- C2SnZr [P3m1, No. 156]: SCAN+rVV10 (remark: doubtful) mean electron mass 0.51 electron masses
- AlFeMnNb [F-43m, No. 216]: r2SCAN magnetisation 1.00 T, spin polarisation at Fermi level 39 %
- NaO3Os [Pnma, No. 62]: vdW-DF-cx bulk modulus 158 GPa [lab value: bulk modulus = 152 GPa (orthorhombic perovskite, synchrotron XRD compression to 41 GPa)]
- Ge2InLa2 [P4/mbm, No. 127], point defect Zr_La, dopant: Zr, 12.5%: r2SCAN density of states within about 0.4 eV of the Fermi level 0.433 states/eV per atom
- F6Sn2Zn [P2_1/c, No. 14], p-type conduction: r2SCAN + spin-orbit coupling Seebeck coefficient at 300 K (doping 1e+18 per cm³) 697 μV/K, Seebeck coefficient at 300 K (doping 1e+19 per cm³) 499 μV/K, Seebeck coefficient at 300 K (doping 1e+20 per cm³) 304 μV/K, Seebeck coefficient at 300 K (doping 1e+21 per cm³) 130 μV/K
- AsAu2S4Zn [I-42m, No. 121]: r2SCAN volume 21.9 Å³ per atom
- OSnSr [P2_1/m, No. 11]: r2SCAN volume 21.8 Å³ per atom
- O9Sr4Ta2 [P6_3/m, No. 176], electron carriers: HSE06 + spin-orbit coupling Seebeck coefficient at 300 K (doping 1e+18 per cm³) -469 μV/K, Seebeck coefficient at 300 K (doping 1e+19 per cm³) -274 μV/K, Seebeck coefficient at 300 K (doping 1e+20 per cm³) -106 μV/K, Seebeck coefficient at 300 K (doping 1e+21 per cm³) -26 μV/K
- Ba4Nb2O9 [P-62m]: r2SCAN calculated band gap 3.87 eV
- Cs3Bi2Br9 [P-3m1], self-trapped electron: r2SCAN+rVV10 trapping energy 0.10 eV, level below conduction band 0.90 eV, distortion energy 0.80 eV
- HfNb3Zn4 [I4/mmm]: HSE06 lowest optical phonon at the zone centre (negative if imaginary) 50.57 cm⁻¹
- Br6Cs2HgSb [Fm-3m, No. 225], wavelength: 633, thickness: 10: r2SCAN+rVV10 least plasma energy over polarisations 2.61 eV, ratio of the second-greatest to the greatest of the three principal plasma energies 1, width of the clear window above the lowest plasmon 0.11 eV, reflectance at 633 nm 20 %, plasmonic quality −ε1/ε2 at 633 nm 0.00, lightness L* 57